First-principles data

## LaScO3/LaxBi1−xScO3 (x = 0.5) heterojunction, (001) orientation, at the in-plane lattice constant of GdScO3
a dielectric-dependent hybrid with spin–orbit coupling results
VBM of LaScO3 relative to La0.5Bi0.5ScO3: -0.806 eV
calculated band gap of LaScO3: 6.21 eV
calculated band gap of La0.5Bi0.5ScO3: 3.79 eV

## perovskite LiNiH3
r2SCAN meta-GGA results
dimensionless electron–phonon coupling (EPC) strength λ: 0.27
share of the total EPC constant due to the three lowest-frequency phonon branches: 12 %
T_c: 0.00 K
T_c^aniso: 0.00 K
phonon-enhanced Sommerfeld coefficient: 2.1 mJ/(K² mol of formula units)
density of states at the Fermi level for both spins: 0.14 per eV per atom

## NiPd4Zn5 (P4/mmm)
r2SCAN meta-GGA results
imaginary part of the interband dielectric function at 0.5 eV: 42
imaginary part of the interband dielectric function at 0.75 eV: 21
imaginary part of the interband dielectric function at 1 eV: 13
imaginary part of the interband dielectric function at 1.25 eV: 12
imaginary part of the interband dielectric function at 1.5 eV: 12
imaginary part of the interband dielectric function at 2 eV: 10

## Cd2Sn7Te10 (R-3m), (0001) surface
r2SCAN meta-GGA results
E_surf: 0.07 J m-2

## Sc4Mn4Si3Ge (Pm)
BEEF-vdW results
remark: doubtful: it includes the strain energy of another functional's geometry
formation energy per atom: -0.56 eV per atom

## CoTi4(PO4)6 (R-3)
r2SCAN+U results
rms displacement of Co along c at 298 K: 0.069 Å
rms displacement of Co perpendicular to c at 298 K: 0.096 Å
rms displacement of Ti along c at 298 K: 0.067 Å
rms displacement of Ti perpendicular to c at 298 K: 0.068 Å
rms displacement of P along c at 298 K: 0.075 Å
rms displacement of P perpendicular to c at 298 K: 0.064 Å

## ScMgBe2B8 (Amm2)
r2SCAN meta-GGA results
modulus of rigidity: 131 GPa
E-modulus: 317 GPa

## cadmium telluromolybdate (P-421m), N dopant on an O site (N_O), 4e (0.28, 0.78, 0.79)
r2SCAN+rVV10 with HSE06 band edges results
remark: further charges may be stable
zero-phonon line energy E_ZPL for capture of an electron by the defect with charge 0: 2.88 eV
E_rel (e⁻ capture at q = 0): 0.97 eV
average phonon energy for electron capture in charge state 0: 57 meV
lower bound on the HR factor for electron capture at charge 0: 16.9
classical activation energy for non-radiative electron capture by a centre of charge 0: 0.94 eV
luminescence band maximum for radiative capture of an electron by the defect with charge 0: 1.91 eV

## Ag(111) deposited on B-terminated rhombohedral MoB2-structured MoB2(0001)
r2SCAN+rVV10 results
W_sep: 2.35 J m-2
adhesion energy W_ad (capped at twice the metal's surface energy): 2.35 J m-2
equilibrium wetting angle θ_eq: 26 °
interfacial distance: 2.21 Å

## orpiment (arsenious sulfide) (P21/c)
r2SCAN+rVV10 results
mean atomic volume: 23.6 Å3/atom
experiment: volume 23.38 Å³/atom (diffraction)

## Hf2Au2Al (Cmmm)
r2SCAN meta-GGA results
C_abs/V of a small sphere in water (400–700 nm): 17 μm²/μm³
C_abs/V of a small sphere in water (700–1350 nm): 5.8 μm²/μm³

## Si0.40625Ge0.5Sn0.09375/Ge heterojunction, (001) orientation, at the in-plane lattice constant of Ge
HSE06 with spin–orbit coupling results
calculated band gap of Ge: 0.716 eV

## Tl3SCl (C2/m)
rVV10 results
frequency of the lowest Γ-point optical mode (negative values denote imaginary frequencies): 21.71 cm⁻¹

## IrAuZn (P4/nmm)
r2SCAN meta-GGA results
reflectivity at 450 nm: 59 %
reflectivity at 550 nm: 63 %
reflectivity at 633 nm: 65 %
reflectivity at 650 nm: 65 %

## Ca3AcTi4O12 (Pm)
r2SCAN+U results
intraband plasma frequency: 1.90 eV
RMS Fermi velocity: 3.28 ×10⁵ m/s
ρ·λ: 45.6 ×10⁻¹⁶ Ω m²
minimum plasma frequency: 1.66 eV
maximum plasma frequency: 2.03 eV
resistivity × MFP along the best axis: 41.3 ×10⁻¹⁶ Ω m²

## lithium rubidium molybdate (Cc)
r2SCAN meta-GGA results
modulus of rigidity: 13.8 GPa
E-modulus: 34.5 GPa
ν: 0.25
mass per unit volume: 3.25 g/cm^3
bulk modulus under hydrostatic loading: 22.9 GPa
universal anisotropic index: 0.33